With r2SCAN, we obtain for orthorhombic perovskite sodium magnesium fluoride a density of 3.12 g/cc, an energy above the convex hull of competing phases of -31 meV atom⁻¹ and an energy of cohesion of 4.60 eV/atom. In experiments on it, the density is 3.058 g/cm³ (neighborite, X-ray density).
With r2SCAN, from the Fermi surface, we obtain for Zr6OsPb2 (space group P-62m) a mean plasma energy ħω_p of 3.31 eV.
With DD-r2SCANH with spin-orbit coupling, we obtain for Na₂Ta₃Cl₉ (space group C2/m) a smallest vertical gap relative to the band gap Eg, both from DD-r2SCANH of 0.04 eV.
With GW (G₀W₀@PBE), we obtain for WMoTe₄ (space group P6̄m2) a calculated lowest direct band-gap energy E_dir of 1.318 eV.
With PBEsol, we obtain for MoRuCo₂ (space group P4/mmm) (in the TaRuCo₂ lattice) a lowest ω_opt(Γ) (< 0 if imaginary) of 128.0 cm^-1.
Calculations on A7 antimony (uniaxial [11̄00] strain of +0.5%) with PBEsol yield an average strain perpendicular to the loading direction of -0.188 %.
Calculations on LaAlBr (space group P3̄m1) with anisotropic Eliashberg theory in PBEsol yield an anisotropic Eliashberg Tc of 0.0 K.
With PBEsol, we obtain for Au (space group Fm-3m) an elastic stiffness constant C44 of 35.17 GPa, a S-wave velocity of the polycrystalline material of 1.112 km/s and a θD from elastic constants of 146.4 K. Experimentally, Au (Fm-3m) has a C44 of 42.4 GPa (cubic, 298 K), a transverse speed of sound of 1.2 km/s (approximate) and a Debye temperature of 165 K (compiled low-temperature limit).
Calculations on GePSe₃ (space group C2/m) with WC yield a hole effective mass (harmonic mean over directions) of 0.421 m_0.
Calculations on KPd₃Bi₄ (space group P3̄m1) with r2SCAN+rVV10 yield a density of 9.33 g/cc, an energy above the convex hull of competing phases of 35 meV atom⁻¹, an energy of cohesion of 3.37 eV/atom and a density of states at the Fermi level of 0.42 per eV per atom.
Calculations on HfGeTe₂Se (space group P2₁/m) with r2SCAN+rVV10 yield a total magnetic moment per atom of 0.00 Bohr magnetons per atom.
With revPBE, we obtain for yttrium nickelate (space group R3̄c) a mean density of states in a window of roughly ±0.2 eV centred on EF of 0.442 states/eV per atom.
Calculations on substitutional manganese on the chromium site (Mn_Cr) in cuprous chromite (space group C2/m) (1-in-8 replacement) with PBEsol (remark: doubtful) yield a maximum local spin moment of 3.556 μB.
Calculations on rock-salt CaS (space group Fm-3m) (+1.5% biaxial strain in the (001) plane) with PET-OMAD-S+D3(BJ) (machine-learned potential) yield a strain energy of 4.599 meV atom⁻¹ and a mean in-plane stress (negative in compression) of 2.218 GPa.
With r2SCANh, we obtain for barium nitride hydride (space group R3̄m) a calculated bandgap of 1.94 eV.
Calculations on AgCoF3 (space group Cmmm) with r2SCAN+U yield a largest atom-resolved magnetic moment of 2.53 μB, a volume magnetization μ0M of 0.00 T and an energy change from FM to the most stable non-FM ordering of -31 meV per magnetic atom.
Calculations on TaNb₂PO₁₀ (space group Pm) with HSE06 yield a calculated lowest direct band-gap energy E_dir of 2.999 eV.
With PBE0@PBE, we obtain for a (010)-oriented GaAl₂P₃ surface (space group Imm2) (d_slab = 5.8 Å) a CBM depth below vacuum of 4.48 eV.
With r2SCAN, we obtain for KCu₃Te₂ (space group C2/m) an optical permittivity ε_opt of 7.99, a min. optical phonon freq. (Γ point) of 18 cm^-1 and a highest optical phonon frequency for q → 0 including the nonanalytic term of 214 cm^-1.
With r2SCAN, we obtain for Hf₄Co₂Cd₂In₃ (space group P2/m) a ΔEf of -0.26 eV/atom.
With RPBE, we obtain for Mg₅Cd (space group P6̄2m) a V/N of 22.8 Å3/atom.
Calculations on NbCo₂Al₅ (space group I4/mmm) with r2SCAN yield a ΔEf of -0.49 eV/atom.
With PBEsol, we obtain for 3R-calcium disilicide (space group R3̄m) (uniaxial [112̄0] strain of -2.4%) a V/N of 21.6 Å3/atom. In the lab, unstrained CaSi2 (P-3m1) shows a volume of 22.25 Å³/atom (diffraction).
Calculations on CaMgPd (space group Pnma) with r2SCAN yield a density of 4.23 g/cc, an energy above the convex hull of competing phases of -23 meV atom⁻¹, an energy of cohesion of 3.23 eV/atom and a density of states at the Fermi level of 0.40 per eV per atom.
Calculations on a two-dimensional structure of 3R-niobium diselenide (thickness of 4 layers) with PBE+D3(BJ) yield a cleaving energy of 0.64 J/m^2.
With r2SCAN+U, we obtain for BaSrVO₄ (space group I4mm) a largest atom-resolved magnetic moment of 0.77 μB and a volume magnetization μ0M of 0.00 T.
With r2SCAN, we obtain for γ-manganese oxyhydroxide (space group P2₁/c) a calculated min. direct gap of 1.58 eV.
With r2SCAN+rVV10, we obtain for Sn2SeBr2 (space group C2/m) (remark: without LO-TO splitting) a highest Γ-point phonon frequency of 185 cm^-1.
With PBEsol, we obtain for AlBN₂ (space group R3m) (-2% biaxial strain parallel to (112̄0)) a V/N of 8.0 Å3/atom.
Calculations on alpha-PbF2 (space group Pnma) with HSE06 yield a calculated min. direct gap of 5.78 eV and a calculated band gap in the presence of spin-orbit coupling of 5.11 eV. As measured, PbF2 (CaF2 type, Fm-3m) has a band gap of 5.0 eV (approximate). As measured, PbF2 (cubic, Fm-3m) has a band gap of 5.0 eV.
Calculations on RbNaO (space group Pnma) with r2SCAN+rVV10 yield a total magnetic moment per atom of 0.00 Bohr magnetons per atom.
With r2SCAN, we obtain for Cr7Mo2N10 (space group P2/m) a largest atom-resolved magnetic moment of 2.37 μB, a volume magnetization μ0M of 0.00 T, a magnitude of the spin polarization at the Fermi level of 0.0 % and an energy change from FM to the most stable non-FM ordering of -222 meV per magnetic atom.